When monoclinic Hg₂NaO₄Y [C2/m] is calculated with r2SCAN meta-GGA, the mass density is 7.49 g cm⁻³, the energy relative to competing phases is -18 meV per atom and the energy of cohesion is 3.95 eV atom⁻¹.
We ran r2SCAN, of the electrons alone, at long wavelengths on NaLiNb2O6 [Pc] and found that its index of refraction (n) is 2.187 and its birefringence Δn is 0.088.
We ran r2SCAN+rVV10 on triclinic Ga₂PbS₆Si [P1] and found that its V/N is 23 Å³ per atom.
We ran DFT (PBEsol) on B2 RhGa [Pm-3m] and found that its compression modulus is 212 GPa.
Measurements on AgMgSb (I-4c2) find a transverse speed of sound of 1.715 km/s. Measurements on AgMgSb (phase not stated) find a longitudinal speed of sound of 3708 m/s (polycrystal). When gamma-AgMgSb is calculated with DFT (PBEsol), the elastic constant C44 is 35.05 GPa, the νH is 0.349, the aggregate compressional wave velocity VP is 3.958 km/s, the vt (polycrystal) is 1.904 km/s and the elastic Debye temperature θD is 225.5 K.
When tetragonal F₃K [I4/mcm] is calculated with vdW-DF3-opt2, the V/N is 16 Å³ per atom.
When CaMgSn2O6 [R3] is calculated with r2SCAN meta-GGA, the formation enthalpy is -2.4 eV atom⁻¹.
We ran LAK on InGaP2 [P3m1] (+3.6% uniaxial strain along [0001], other dimensions held) and found that its energy relative to the unstrained structure is 13.04 meV per atom and its axial stress under uniaxial loading (tensile positive) is 5.037 GPa.
We ran HSE06 hybrid DFT on trigonal Cs₃O₆Sb₂Y [P3̄m1] and found that its theoretical smallest direct gap is 3.89 eV.
When orthorhombic O₂SY₂ [Amm2] is calculated with HSE06 hybrid DFT, the theoretical smallest direct gap is 4.16 eV.
We ran DFT (PBE) on tetragonal NdNi₂O₄ [I4₁/a] (remark: 4f moments left out) and found that its largest local moment is 0.41 μ_B, its μ_0M_s is 0.14 T, its absolute spin polarisation at the Fermi level is 100 % and its energy gain of the FM state over the most stable alternative spin configuration is 13 meV per magnetic atom.
When Ba (Im-3m) is measured, the bulk modulus is 9.81 GPa. When body-centered cubic Ba is calculated with PET-OMAD-S (machine-learned potential), the compression modulus is 7 GPa.